Compound	Space group	Case	lab value	Theory	Remark	Result
Bi4Se5	P21/m, No. 11	-	-	r2SCAN meta-GGA	-	magnetic moment 0.0 μB/atom
ZrTi2Te6	P-31m	-	-	r²SCAN+rVV10	-	nearest neighbours (Ti–Te) 2.79 Å; nearest neighbours (Zr–Te) 2.87 Å
PtScF6	P-1	-	-	r2SCAN meta-GGA	-	theoretical least direct gap 1.63 eV; theoretical band gap with spin-orbit coupling 1.53 eV
Mn2FeO5	Cmcm, No. 63	-	-	r²SCAN+U	-	field gradient Vzz (Mn) 3.42 ×10²¹ V/m²; field gradient's asymmetry (Mn) 0.79; quadrupole coupling size (Mn) 27.3 MHz; highest NQR line (Mn) 7.48 MHz; field gradient Vzz (Fe) 3.92 ×10²¹ V/m²; field gradient's asymmetry (Fe) 0.68
Sm3AuO6	P-1, No. 2	conduction electrons	-	r²SCAN with spin–orbit coupling	-	Seebeck coefficient at 300 K (doping 1e+18 per cm³) -631 μV/K; Seebeck coefficient at 300 K (doping 1e+19 per cm³) -433 μV/K; Seebeck coefficient at 300 K (doping 1e+20 per cm³) -238 μV/K; Seebeck coefficient at 300 K (doping 1e+21 per cm³) -65 μV/K
YPd2Al3	P6/mmm, No. 191	-	-	RPA on RPBE's orbitals, for r²SCAN's lowest face	-	surface energy by the RPA 1.65 J/m²
β-CdP2O6	-	-	-	r2SCAN meta-GGA	-	field gradient Vzz (Cd) -10.0 ×10²¹ V/m²; field gradient's asymmetry (Cd) 0.66
InNbO4	P2/c	In on Nb's site	-	r²SCAN with HSE06 band edges	further charges may be stable	transition level below conduction band (+4/+3) 4.40 eV; transition level below conduction band (+3/+2) 4.29 eV
HfZrPt2	Amm2	-	-	r2SCAN meta-GGA	-	formation energy -1.2 eV/atom
PdCoO2 delafossite	-	pressure: 7.5 GPa	PdCoO2 (R-3m) at ambient pressure: plasma energy 0.285 eV (single crystal, along c, 295 K, polarized reflectance)	DFT (PBEsol)	doubtful: two programs disagree under PBEsol	Drude plasma energy (along c) 0.288 eV; resistivity times mean free path, ρλ (along c) 3041 10⁻¹⁶ Ω m²
YMn2B6	Immm, No. 71	-	-	r2SCAN meta-GGA	-	log moment slope with log volume 2.11; hydrostatic bulk modulus 205 GPa
Ta2O5(100) (B-type pentoxide structure)–NiAl(110) interface	-	-	-	r²SCAN+rVV10	-	spacing 1.93 Å
IrRhPt10	I4/mmm, No. 139	pressure: 1.5 GPa	-	HSEsol	-	density of states within about 0.4 eV of the Fermi level 1.078 states/eV per atom
Sr3NiScO6	C2/c, No. 15	-	-	r²SCAN+U	-	nearest neighbours (Ni–O) 1.91 Å; nearest neighbours (Sc–O) 2.09 Å; nearest neighbours (Sr–O) 2.45 Å
Nd2Re3Si5	P4/mnc, No. 128	-	-	r2SCAN meta-GGA	-	states at the Fermi level per eV per atom of its element (Nd 5d) 0.36; states at the Fermi level per eV per atom of its element (Re 5d) 0.65; states at the Fermi level per eV per atom of its element (Si 3p) 0.12
wurtzite ZnO	-	Li interstitial	-	HSE06 hybrid DFT	-	net spin moment (charge +1) 0 μB